compound	symmetry	case	experiment	theory	remark	result
scandium zirconium oxide (Sc₃ZrO)	P4/mmm, #123	partner: Mg(0001)	-	DFT (r2SCAN)	-	work of adhesion at the interface with Mg(0001) calculated with the r2SCAN functional 2.06 J m⁻²; wetting ratio with the magnesium (0001) surface calculated using the r²SCAN meta-GGA 1.69
samarium indium tin bromide (SmInSnBr₆)	P312, #149	-	-	r²SCAN+rVV10	-	density-of-states mass of conduction electrons 6.3 m_0; effective conduction band density of states (300 K) 4e+20 cm^-3; energy separation between the two lowest conduction bands 0.00 eV; m_h* 1.2 m_0; effective hole mass for density of states calculations 1.4 m_0; valence band effective density of states N_v at 300 K 4.1e+19 cm^-3
lithium thallium titanium sulfide (Li₃TlTiS₄)	P4̄3m, #215	-	-	r²SCAN+rVV10	-	cell volume per atom 25 Å³ per atom
Cs₂Ge₂Te₅	P2₁3, #198	(100)-oriented surface	-	r²SCAN+rVV10	perhaps lowered by a distortion	surface energy γ 0.2 J m⁻²
copper magnesium chromium oxide (Cu₃MgCr₄O₁₂)	Im3̄, #204	-	-	hybrid DFT (HSE06)	-	theoretical energy band gap 0.0 eV
hexagonal Cl₃Gd	-	-	-	r²SCAN and HSE06	-	frequency ω of the strongest infrared-active mode 143 cm⁻¹; band strength A of the most intense IR absorption 375 km/mol; infrared intensity sum 734 km/mol; highest infrared-active longitudinal optical mode frequency 253 cm⁻¹
Al(SeO₃)₂·2H₂O	P2₁/c, #14	-	-	r²SCAN+rVV10	-	cell volume per atom 11 Å³ per atom
langbeinite-type Cs₂Mg₂O₁₂W₃	-	-	-	hybrid DFT (HSE06)	-	theoretical minimum direct energy gap 6.40 eV; theoretical band gap including spin-orbit coupling 6.38 eV
PtS₂SnTe₂	P3m1, #156	(0001) in-plane biaxial strain of +2%	-	HSE06+D3(BJ)	-	theoretical energy band gap 0.0 eV
FOSm	R3̄m, #166	-	-	hybrid DFT (HSE06)	-	largest on-site spin moment 4.910 μ_B
Ag₂GeMgS₄	P4̄2m, #111	-	-	DFT (r2SCAN)	-	bulk modulus K 61 GPa
Cu2MnSnSe2S2	C2	-	-	DFT (r2SCAN)	-	mean net atomic charge of Cu from Bader analysis 0.49 e; mean net atomic charge of Mn from Bader analysis 1.16 e; mean net atomic charge of Sn from Bader analysis 1.36 e; mean net atomic charge of Se from Bader analysis -0.80 e; mean net atomic charge of S from Bader analysis -0.95 e
Cu₂KSbSe₄	I4̄2m, #121	-	-	PET-OMat-S (machine-learned potential)	without LO-TO splitting	top zone-centre optical mode 221 cm⁻¹
TaNbAu intermetallic	P2₁/m, #11	-	-	DFT (r2SCAN)	-	mean Ta Bader volume 17.3 Å3; mean Nb Bader volume 15.5 Å3; mean Au Bader volume 20.1 Å3
InAs3O9	Cc	-	-	DFT (r2SCAN)	-	highest thickness-shear piezoelectric coupling K² 4.4 %; maximum e_31,f of a clamped film 0.31 C/m²; highest piezoelectric harvester figure of merit 1.6 GPa
Ti5NbSb2	P-4m2	(100) surface, ending in Ti2Sb over Ti	-	DFT (r2SCAN)	-	WF 3.8 eV
barium lutetium oxide (Ba₃Lu₄O₉)	R32, #155	O vacancy defect, 9d site (0.55, 0, 0)	-	r²SCAN with HSE06 band edges	further charges may be stable; The perfect crystal gains by a distortion that a defect or a carrier set off in another calculation, so it is probably unstable at 0 K, and these numbers are for the undistorted form; From another starting structure this defect rearranged the whole cell, so a lower form exists, its energies are upper limits, and its levels may be wrong	zero-phonon line for hole capture in charge state +1 2.97 eV; E_rel (h⁺ capture at q = +1) 0.92 eV; average phonon energy for hole capture in charge state +1 41 meV; lower bound to the Huang-Rhys S factor for hole capture at a centre in charge state +1 22.5; classical energy barrier for hole capture by multiphonon emission at charge +1 1.15 eV; emission maximum assuming radiative hole capture by a center of charge +1 2.05 eV
cubic pyrochlore Bi₂O₇Ti₂	-	-	-	DFT (r2SCAN)	-	unsigned quadrupole coupling constant (QCC) of Ti 16.1 MHz; highest zero-field quadrupole resonance frequency of the Ti nuclei 3.46 MHz
molybdenum nitride (MoN)	P6₃/mmc, #194	-	MoN (P63mc): volume = 10.01 Å³/atom (diffraction)	MACE-MPA-0 (machine-learned potential)	-	cell volume per atom 10 Å³ per atom
calcium gold silicide (Ca₄Au₅Si₃)	Cm, #8	-	-	DFT (r2SCAN)	-	modulus of elasticity in shear 38.8 GPa; Young's modulus 100 GPa; Poisson's ratio 0.29; crystal density 8.25 g/cm³; bulk modulus 80.0 GPa; universal anisotropy index A^U 0.23
strontium magnesium silicide (SrMgSi₄)	P6/mmm, #191	-	-	DFT (r2SCAN)	-	crystal density 3.175 g/cm³; a 4.494 Å; c-axis length 6.707 Å
platinum silicide (Pt₉Si)	Cmcm, #63	-	-	DFT (r2SCAN)	-	formation energy from the elements -0.1 eV atom⁻¹
ZrGeSiN4	Imma	-	-	vdW-DF-cx	-	theoretical energy band gap 0.4 eV
La₂Pd₂Zn intermetallic	P4/mbm, #127	-	-	DFT (r2SCAN)	-	La 5d PDOS per atom integrated over occupied states 2.3; La 5d-band center vs. E_F (occupied states) -2.19 eV; La 4f PDOS per atom integrated over occupied states 0.2; La 4f-band center vs. E_F (occupied states) -2.19 eV; Pd 4d PDOS per atom integrated over occupied states 9.2; Pd 4d-band center vs. E_F (occupied states) -3.42 eV